## Mg4 P2 Te1 (R-3m, no. 166)
HSE06 results
magnetic moment: 0.00 μB per atom

## Cd4TeSe3 (Cm)
PBEsol results
polycrystalline transverse sound velocity: 1.580 km s⁻¹
Debye temperature (elastic): 171.2 K

## InAlTe3 (Cm)
r2SCAN results
magnetic moment: 0.00 μB per atom

## Cs3 F9 Mo2 (R3m, no. 160)
r2SCAN results
volume per atom: 19.4 Å³/atom

## Al1 N3 Sc2 (I4/mmm, no. 139)
revPBE results
volume per atom: 10.8 Å³/atom

## NiAs-type magnesium polonide
r²SCAN+rVV10 results
calculated min. direct gap: 0.99 eV

## Ba6Bi5Sb4 (Immm)
r²SCAN+rVV10 results
density: 7.00 g/cm^3
signed distance to the hull of all other phases (positive above): 2 meV/atom
cohesive energy Ec: 3.48 eV/atom
DOS at the Fermi level: 0.42 per eV per atom

## Tl2TeCl6 (Fm-3m)
DD-r²SCANH with spin-orbit coupling results
smallest vertical gap relative to the band gap Eg, both from DD-r2SCANH: 0.27 eV

## Cu1 K1 Se1 (P63/mmc, no. 194)
r²SCAN+rVV10 results
density: 4.27 g/cm^3
signed distance to the hull of all other phases (positive above): 11 meV/atom
cohesive energy Ec: 3.39 eV/atom

## ZnGeN2 (R-3m)
MACE-MPA-0 (machine-learned potential) results
remark: without LO-TO splitting
top zone-centre optical mode: 524 cm⁻¹
expt.: ZnGeN2 (Pna21): highest zone-centre phonon 785.9 cm⁻¹ (single crystal, polarized micro-Raman)

## Ge2 Hf1 O8 Zr1 (I-4, no. 82), Al incorporated on the Ge sublattice (AlGe) (site 2 of 2), site fraction 1/4
PBEsol results
net spin magnetisation per cell: 0.997 μ_B
largest local spin magnetic moment μ_spin: 0.105 μ_B

## merenskyite (palladium ditelluride)
PBEsol results
lowest q = 0 optical phonon frequency ν_opt (minus sign if imaginary): 81.13 cm⁻¹
phonon-limited in-plane resistivity ρab at 300 K: 16.76 μΩ-cm
c-axis electron-phonon resistivity at 300 K: 20.56 μΩ-cm
electron-phonon coupling parameter: 0.534
300 K electron mean free path: 8.123 nm
expt.: resistivity 36.8 μΩ cm (CdI2-type trigonal, single crystal, in the basal plane, 300 K, four-probe resistivity), resistivity 60 μΩ cm (CdI2 type, ceramic, 300 K, electrical resistivity), electron–phonon coupling constant 0.572 (by McMillan's formula, McMillan equation)